First-principles data

crystal; space group; case; experimental value; functional; remark; result
ordered ZnSe₀.₅Te₀.₅; No. 115; P = 2 GPa; -; PBEsol; -; relative change in volume ΔV/V0 -3.207 %
sodium yttrium bromide; No. 12; -; -; r2SCAN+rVV10; -; "mass per unit volume 3.58 g cm⁻³; energy relative to competing phases 16 meV per atom; atomization energy per atom 3.58 eV atom⁻¹"
BaMgH₄; No. 63; -; -; DD-r2SCANH with spin-orbit coupling; -; calculated band gap Eg 4.18 eV
Mg₃Sn₂S₂; No. 166; -; -; r2SCAN; -; softest optical mode frequency at q = 0 (negative if unstable) -66.78 cm⁻¹
K₂HgO₂; No. 139; -; volume 21.42 Å³/atom (diffraction); PET-OMat-S (machine-learned potential); -; average volume per atom 22.6 Å³/atom
HgBeTe₂; No. 122; -; -; r2SCAN; -; average volume per atom 28.2 Å³/atom
CeOs3Al2; P-3m1; -; -; r2SCAN; -; "mass per unit volume 13.42 g cm⁻³; energy relative to competing phases 233 meV per atom; atomization energy per atom 6.12 eV atom⁻¹; density of states at the Fermi level 0.47 per eV per atom"
SrCoIr; No. 74; non-spin-polarized; -; r2SCAN; -; "mass per unit volume 10.65 g cm⁻³; atomization energy per atom 4.41 eV atom⁻¹; density of states at the Fermi level 1.513 per eV per atom"
platinum dioxide; No. 12; temperature: 300; -; r2SCAN; -; "relative weight of four-phonon processes in the scattering of heat-conducting phonons at 300 K (r2SCAN Boltzmann transport) 3 %; κ-weighted median phonon MFP (r2SCAN, BTE, 300 K) 183.0 nm"
MnAu2; Pnma; -; -; r2SCAN; -; average volume per atom 16.8 Å³/atom
CaThF6; P-6m2; -; -; PBE0; -; net spin moment 0.00 Bohr magnetons per atom
TaMoS₄; No. 187; -; -; LDA; doubtful: it includes the strain energy of another functional's geometry; E_f -1.14 eV atom⁻¹
copper(I) oxide; No. 224; P = 8 GPa; -; PBEsol; -; softest optical mode frequency at q = 0 (negative if unstable) 55.30 cm⁻¹
layered LCO; No. 166; P = 5 GPa; -; r2SCAN; -; electron band mass 1.64 m_e
Cs₆Cu₂F₉; No. 8; -; -; PBE; -; "mass per unit volume 4.11 g cm⁻³; energy relative to competing phases 52 meV per atom; atomization energy per atom 3.56 eV atom⁻¹"
CsTiBO4; P63mc; -; -; r2SCAN; -; E_f -2.80 eV atom⁻¹
tungsten(VI) oxide; No. 167; -; -; r2SCAN; doubtful; hole eff. mass (directional harmonic avg.) 2.330 m_e
HfRuTe; No. 216; -; -; HSE06; -; calculated band gap Eg 0.75 eV
silicon disulfide; No. 154; -; -; PBEsol; doubtful; "mean linear thermal expansivity at 300 K 11.78 10⁻⁶/K; c-axis coefficient of thermal expansion (CTE) at 300 K -2.995 10⁻⁶/K"
Ti₂PtAl; No. 156; -; -; PBE+rVV10L; -; "DOS within ~0.2 eV of EF 0.771 states/eV per atom; mean Fermi velocity ⟨vF⟩ 2.476 10⁵ m/s"
antifluorite lithium telluride; No. 225; P = 3 GPa; Li2Te (Fm-3m) at ambient pressure: volume 22.93 Å³/atom (diffraction); PBE; -; average volume per atom 20.9 Å³/atom
Ba2PtTe; R-3m; -; -; r2SCAN+rVV10; -; "mass per unit volume 6.66 g cm⁻³; energy relative to competing phases 121 meV per atom; atomization energy per atom 4.63 eV atom⁻¹"
RbYS₂; No. 166; -; volume 26.95 Å³/atom (302 K, diffraction); PBEsol; -; average volume per atom 26.4 Å³/atom
LiSi6S; R-3m; -; -; r2SCAN; -; average volume per atom 19.5 Å³/atom